r²SCAN+rVV10 gives Na3PaGe2Te6 (C2/m) an E above hull of 17 meV/atom, a cohesive energy Ec of 3.54 eV per atom, a mass density of 5.59 g cm⁻³ and a DFT+SOC formation energy of -0.757 eV per atom.
Experiment gives ZnTeO3 (Pbca) a density of 5.31 g/cm³ (experimental, not X-ray density) and a formation enthalpy of -717.4 kJ/mol (crystalline). r²SCAN predicts that ZnTeO3 (Pnma) has an E above hull of 78 meV/atom, a cohesive energy Ec of 3.70 eV per atom, a mass density of 5.76 g cm⁻³ and a DFT+SOC formation energy of -1.239 eV per atom.
PBEsol predicts that NiSn2 intermetallic (Fm-3m) has a wavenumber of the lowest-lying optical phonon at the Brillouin zone centre (negative if imaginary) of 146.2 cm⁻¹.
r²SCAN with spin–orbit coupling predicts that hole-type charge carriers in Ba(C2H2O4)(C2O4)·2H2O (C2/c) (remark: The holes are so heavy that they may hop rather than move in bands, which the calculation assumes) has a thermopower at room temperature for a doping level of 1e+18 cm⁻³ of 780 uV/K, a thermopower at room temperature for a doping level of 1e+19 cm⁻³ of 582 uV/K, a thermopower at room temperature for a doping level of 1e+20 cm⁻³ of 383 uV/K and a thermopower at room temperature for a doping level of 1e+21 cm⁻³ of 181 uV/K.
r²SCAN predicts that Li2Ti2CoIrGe2 (P-4m2) has an E above hull of 7 meV/atom, a cohesive energy Ec of 4.67 eV per atom, a mass density of 8.10 g cm⁻³ and a DFT+SOC formation energy of -0.646 eV per atom.
HSE06 gives Mo on Al's site in amorphous HfAl2O5 (mean over sites) (remark: this method missed its lab check; a learned potential made the glass; often inside a band) a vertical transition level (0 → -1) relative to the valence band maximum of 5.75 eV and a vertical charge transition level below the CBM, charge 0 to -1 of -0.02 eV.
r²SCAN+rVV10 gives the potassium uranium neptunium sulfide K2UNpS6 (P21/c) a μ0M of 0.13 T.
HSE06 gives the (11-20) surface of Bi2NiTiO6 (R3) (ending in O over O and O, from the bulk band edges) an E_vac − E_CBM of 2.69 eV.
r²SCAN gives the a-Be0.8Al0.2O1.1/4H-SiC insulator-semiconductor interface (remark: a learned potential made the glass) an insulator density of 2.464 g cm⁻³ and an ion-clamped dielectric constant of the insulator of 2.612.
r²SCAN gives the lanthanum gallium aluminum oxide La3Ga2AlO9 (P-3m1) a Pugh's ductility index (B/G) of 1.65, a longitudinal sound velocity of 7.21 km s⁻¹, a shear-wave speed cs of 4.18 km s⁻¹, a mean acoustic wave velocity of 4.63 km s⁻¹, a Debye temp. of 613 K and a κL,min of 1.7 W/m-K.
PBEsol predicts that IrRhZnSn intermetallic (F-43m) has a wavenumber of the lowest-lying optical phonon at the Brillouin zone centre (negative if imaginary) of 130.6 cm⁻¹.
HSE06 with spin–orbit coupling gives electrons in tetragonal InTe (I4/mcm) a thermopower at 600 K for a doping level of 1e+18 cm⁻³ of -84 uV/K, a thermopower at 600 K for a doping level of 1e+19 cm⁻³ of -205 uV/K, a thermopower at 600 K for a doping level of 1e+20 cm⁻³ of -176 uV/K and a thermopower at 600 K for a doping level of 1e+21 cm⁻³ of -68 uV/K.
r²SCAN+rVV10 predicts that C6H7NO3 (P21/m) has an EFG Vzz (N) of 11.9 ×10²¹ V/m², an EFG asymmetry parameter η at the N site of 0.75, a magnitude of e²qQ/h at the N site of 5.88 MHz and a frequency of the uppermost N NQR line of 5.51 MHz.
In the lab, bulk RuAl2 (Fddd) shows a band gap of 0.3 eV (polycrystal, 95% dense, Arrhenius fit of resistivity above 500 K). HSE06 gives the (010) C54 RuAl2 surface (10.0 Å film) a calculated energy gap of 0.00 eV.
r²SCAN predicts that VSn2 intermetallic (Fddd) has a density of states within about 0.4 eV of the Fermi energy of 0.645 states/eV per atom and a total energy with respect to the P6422 structure of -181.7 meV/atom.
r²SCAN predicts that the erbium nickel gallium sulfide Er3NiGaS7 (P63) has an electron effective mass for density of states calculations of 6.7 m_e, a conduction-band effective DOS at room temperature of 4.4e+20 cm⁻³, a splitting between the lowest CB and the next like-spin CB of 0.00 eV, a hole effective mass mp* of 2.2 m_e, a hole density-of-states effective mass of 6.1 m_e and a Nv at room temperature of 3.8e+20 cm⁻³.
r²SCAN predicts that Ca4CmO(BO3)3 (Cm) has a formation energy from the elements of -3.19 eV per atom.
r²SCAN+rVV10 predicts that melt-quenched amorphous B0.792N0.208:H (23 at.% H, density 2.078 g/cm³) (remark: a learned potential made the glass) has a constant-volume specific heat (harmonic approximation, 100 K) of 0.170 J/(g K), a constant-volume specific heat (harmonic approximation, 150 K) of 0.372 J/(g K), a constant-volume specific heat (harmonic approximation, 200 K) of 0.610 J/(g K), a constant-volume specific heat (harmonic approximation, 250 K) of 0.855 J/(g K), a constant-volume specific heat (harmonic approximation, 300 K) of 1.08 J/(g K) and a constant-volume specific heat (harmonic approximation, 400 K) of 1.46 J/(g K).
evGW@r²SCAN predicts that the sodium bismuth chloride NaBiCl6 (R-3m) has a calculated energy gap of 3.77 eV.
HSE06 predicts that ordered In0.6Al0.4As0.8Sb0.2 (R3m) has a calculated energy gap of 0.16 eV.
HSE06 gives Ag3InGa2Se6 (I-4) a calculated smallest valence-to-conduction band separation at the same k-point of 1.26 eV.
r²SCAN predicts that the barium palladium gold phosphide Ba8PdAu2P (P2/m) has a Ba 5d PDOS at EF (states/eV/Ba atom) of 0.68, a Pd 4d PDOS at EF (states/eV/Pd atom) of 0.047, an Au 5d PDOS at EF (states/eV/Au atom) of 0.015 and a P 3p PDOS at EF (states/eV/P atom) of 0.23.
r²SCAN gives SrAg4In8 intermetallic (I4/mmm) a stiffness matrix element C11 of 82.8 GPa, a stiffness matrix element C12 of 51.5 GPa, a stiffness matrix element C13 of 41.8 GPa, a stiffness matrix element C33 of 83.2 GPa, a stiffness matrix element C44 of 17.4 GPa and a stiffness matrix element C66 of 17.8 GPa.
r²SCAN predicts that PaBN (Cmcm) has a bulk modulus K of 238 GPa.
As measured, Ge (Fd-3m) has a surface energy of 1.06 J/m² ({111} implied). r²SCAN predicts that the (0001) hexagonal-diamond Ge surface (Ge-terminated, with Ge beneath) has a surface energy γ of 1.35 J m⁻².
PBEsol predicts that the (110) surface of RbKCdO2 (I4mm) (5.6 Å film) has a surface ionization potential (IP) of 3.85 eV.
r²SCAN gives the rubidium cerium mercury oxide RbCeHgO3 (Amm2) (remark: the magnetic order is undecided) a net magnetization of 0.00 μB per atom.
r²SCAN gives the lithium nickel tin oxide Li2NiSn3O8 (P4332) (remark: the magnetic order is undecided) a maximum local magnetic moment of 1.65 Bohr magnetons and a μ0M of 0.14 T.
r²SCAN predicts that YbHgSn intermetallic (P63mc) has a plasma energy of 2.22 eV, an RMS Fermi velocity of 4.55 ×10⁵ m/s, a figure of merit ρ0λ of 48.4 ×10⁻¹⁶ Ω m², a smallest intraband plasma frequency of 1.49 eV, an ωp,max of 2.50 eV and a ρλ product along the best axis of 39.0 ×10⁻¹⁶ Ω m².
r²SCAN+rVV10 predicts that C24H30Ho2O18P6 (P-1) has an energy offset between the first and second valence bands of 0.19 eV.
r²SCAN+rVV10 gives C37H28O4 (I-4) an E above hull of 323 meV/atom, a cohesive energy Ec of 5.20 eV per atom and a mass density of 1.26 g cm⁻³.
r²SCAN predicts that YScO2Se (P21/m) has a stiffness matrix element C44 of 72.8 GPa, a stiffness matrix element C55 of 40.2 GPa, a stiffness matrix element C66 of 18.5 GPa, a stiffness matrix element C15 of 24.4 GPa, a stiffness matrix element C25 of 16.3 GPa and a stiffness matrix element C35 of 0.8 GPa.